HSE06 predicts that tetragonal YVO4 (space group I4_1/amd) (temperature: 600) has a κph at 600 K along the most thermally conductive direction, from the BTE at the HSE06 level of 5.73 W/m·K, an average lattice thermal conductivity without isotope scattering at 600 K from the Boltzmann transport equation using HSE06 of 4.52 W/m·K, a fraction of the scattering of heat-carrying phonons arising from four-phonon (4ph) processes in an HSE06 Boltzmann transport calculation at 600 K of 14.0 %, a phonon MFP at 50% of cumulative κL at 600 K from the HSE06 Boltzmann transport equation of 9.2 nm, a HSE06 lattice thermal conductivity in the a direction at 600 K from the phonon BTE of 3.91 W/m·K and a HSE06-BTE κl ∥ b at 600 K of 3.91 W/m·K.
r²SCAN+rVV10 with HSE06 band edges predicts that I-42d CdSnP2(110) on P-4m2 AlInP2(100) [zincblende (110)] (remark: not checked against measurements) has a valence band offset Ev(CdSnP2) − Ev(AlInP2) of 0.29 eV and a conduction band offset Ec(CdSnP2) − Ec(AlInP2) of -0.70 eV.
r²SCANh predicts that CuMg3O4 (space group Pm-3m) has a calculated electronic band gap of 0.00 eV.
r²SCAN gives monoclinic YRhF7 (space group P2_1/c) a spacing between the uppermost valence band and the next one of like spin of 0.00 eV.
r²SCAN predicts that tetragonal HfCuSi2 (space group P4/nmm) (under biaxial strain of +2.4% in the (001) plane) has a calculated electronic band gap of 0.00 eV.
r²SCAN gives tetragonal Ag4Au5Al (space group P4/mmm) an Im ε_inter at ħω = 0.5 eV of 95, an Im ε_inter at ħω = 0.75 eV of 53, an Im ε_inter at ħω = 1 eV of 25, an Im ε_inter at ħω = 1.25 eV of 14, an Im ε_inter at ħω = 1.5 eV of 13 and an Im ε_inter at ħω = 2 eV of 8.1.
r²SCAN predicts that a neutral fluorine vacancy (VF) (site 3 of 4) in monoclinic KHTeOF4 (space group P2_1) (32 atoms/cell) has a net magnetic moment of the simulation cell (spin only) of 1 Bohr magnetons.
r²SCAN+SOC gives holes in GeSeS (space group Pmm2) (remark: The undoped crystal's own electrons and holes change the coefficient by 10 μV/K or more up to 10¹⁸ per cm³ at 300 K, up to 10¹⁹ at 600 K and up to 10²⁰ at 900 K, and the second set's often at heavier doping and lower temperature too. Those values, of which some even have their sign reversed, hang on the gap, and on giving electrons and holes the same relaxation time. r2SCAN usually makes a gap too narrow. HSE06 gives these bands a gap of 0.92 eV) a max. power factor/τ (T = 300 K) of 15 ×10¹⁰ W/(m K² s), a max. power factor/τ (T = 600 K) of 30 ×10¹⁰ W/(m K² s) and a max. power factor/τ (T = 900 K) of 45 ×10¹⁰ W/(m K² s).
r²SCAN gives hexagonal Y3Cu2In3 (space group P-62m) an average Bader volume of Y of 16.7 Å3, an average Bader volume of Cu of 22.1 Å3 and an average Bader volume of In of 29.6 Å3.
Measurements on LiNbO3 (R3c) find a density of 4.64 g/cm³ (298 K). r²SCAN predicts that monoclinic LiNbO3 (space group C2/m) has a ΔE_hull of 60 meV/atom, a cohesive energy per atom of 6.04 eV per atom and a ρ_calc of 4.07 g cm⁻³.
r²SCAN predicts that Nb3Pd2Cu (space group P4/mmm) has an Im ε_inter at ħω = 3 eV of 16 and an Im ε_inter at ħω = 5 eV of 9.8.
HSE06 predicts that a niobium vacancy (VNb) in triclinic NbSe2Cl2 (space group P-1) (remark: further charges may be stable) has a (0/-) acceptor level above the valence band of 0.84 eV, a (0/-) acceptor level below the conduction band of 1.03 eV, a (-/2-) double acceptor level above the valence band of 1.70 eV and a (-/2-) double acceptor level below the conduction band of 0.18 eV.
MS2 gives RhCo3 (space group P-6m2) (remark: doubtful: the average over energy may be far from the value at the Fermi level itself, and can even change the other way) a density of states N(E) averaged over approximately EF ± 0.2 eV of 0.942 states/eV per atom.
r²SCAN predicts that hexagonal Cu6GaSn (space group P-6m2) has a Cu 3d partial density of states at the Fermi level per eV per Cu atom of 0.11, a Ga 4s partial density of states at the Fermi level per eV per Ga atom of 0.087, a Ga 4p partial density of states at the Fermi level per eV per Ga atom of 0.51, a Sn 5s partial density of states at the Fermi level per eV per Sn atom of 0.082 and a Sn 5p partial density of states at the Fermi level per eV per Sn atom of 0.45.
r²SCAN gives Ti2IrPt5 (space group Pbam) an unscreened plasma energy of the conduction electrons of 3.24 eV, a minimum unscreened plasma energy over polarizations of 3.07 eV, a solar absorptance αs (opaque) of 39 %, a luminous transmittance T_lum for a 10 nm thin film of 9 %, a hyperbolic bandwidth of 0.00 eV and a mean imaginary part of the interband dielectric function from 800 to 2500 nm of 36.
SevenNet-0 (machine-learned potential) predicts that orthorhombic TiMo5NiPt (space group Pmm2) has an atomic volume of 15.4 Å³/atom.
r²SCAN predicts that orthorhombic Y2PdGa (space group Amm2) has a 450 nm reflectance of 42 %, a 550 nm reflectance of 55 %, a 633 nm reflectance of 54 % and a 650 nm reflectance of 53 %.
r²SCAN gives K2Pt(NO2)3Cl3 (space group P21/m) an electron effective mass m* of 2.80 m_e.
r²SCAN+rVV10 predicts that trigonal NaTlAu2Te2 (space group P-3m1) has an Im ε_inter at ħω = 3 eV of 14 and an Im ε_inter at ħω = 5 eV of 7.9.
HSE06 predicts that triclinic Rb3LiTi7O16 (space group P1) has a calculated minimum vertical gap between the valence and conduction bands of 4.62 eV and a calculated SOC-corrected band gap of 4.57 eV.
the RPA on formation and cohesion (on r²SCAN's orbitals) gives cubic Laves phase HfCr2 a RPA-calculated E_form of 0.01 eV per atom and an atomisation energy per atom within the random phase approximation (RPA) of 4.52 eV per atom.
HSE06+SOC predicts that the In0.125Ga0.875As0.9375Sb0.0625/gallium arsenide heterojunction on GaAs(110) has a conduction band offset Ec(GaAs) − Ec(In0.125Ga0.875As0.9375Sb0.0625) of 0.117 eV, a valence band offset Ev(In0.125Ga0.875As0.9375Sb0.0625) − Ev(GaAs) of 0.191 eV, a calculated energy gap of In0.125Ga0.875As0.9375Sb0.0625 of 0.997 eV and a calculated energy gap of GaAs of 1.304 eV.
r²SCAN+rVV10 predicts that glassy In0.5Hf0.26Zr0.24O1.75 (remark: a learned potential made the glass) has a density d of 7.21 g cm⁻³.
r²SCAN predicts that monoclinic HfAu6Al (space group C2/m) has an Im ε_inter at ħω = 3 eV of 14 and an Im ε_inter at ħω = 5 eV of 6.8.
HSE06 gives orthorhombic Ca2SnO4 (space group Pbam) (under biaxial strain of +3% in the (001) plane) a distance from Ca to its farthest first-shell neighbor of 2.866 Å and a strain perpendicular to the (001) plane of -1.452 %.
r²SCAN predicts that the cubic Ir3Sn7(2 1 1) surface (space group Im-3m) (terminated by 2 Sn, with Ir3Sn3 beneath) has a work function φ of 4.43 eV.
In the lab, Si (Fd-3m) shows a volume of 20.02 Å³/atom (diffraction). r²SCAN predicts that Si (space group C2/m) has an atomic volume of 21.0 Å³/atom.
r²SCAN predicts that tetragonal NbPdBi (space group I4/mmm) (remark: elastically unstable) has an elastic stiffness C11 of 123 GPa, an elastic stiffness C12 of 129 GPa, an elastic stiffness C13 of 74.3 GPa, an elastic stiffness C33 of 170 GPa, an elastic stiffness C44 of 34.6 GPa and an elastic stiffness C66 of 50.8 GPa.
r²SCAN predicts that the orthorhombic ZrPdSi(2 1 0) surface (space group Pnma) has a work function φ of 4.27 eV.
r²SCAN predicts that rhombohedral NaLi3MnH6 (space group R-3m) has a m* of holes parallel to the (001) plane of 42 m_e.
PBEsol+SOC gives hexagonal LaYPd4Sn2 (space group P-6m2) a SC transition temperature (mu star = 0.10) of 0.51 K and a SC transition temperature (mu star = 0.16) of 0.00 K.
r²SCAN with HSE06 band edges predicts that Sn vacancy in Ba4Sn3O10 (space group I4/mmm) (site 2a at 0 0 0) has an E_rel (h⁺ capture at q = -1) of 0.68 eV.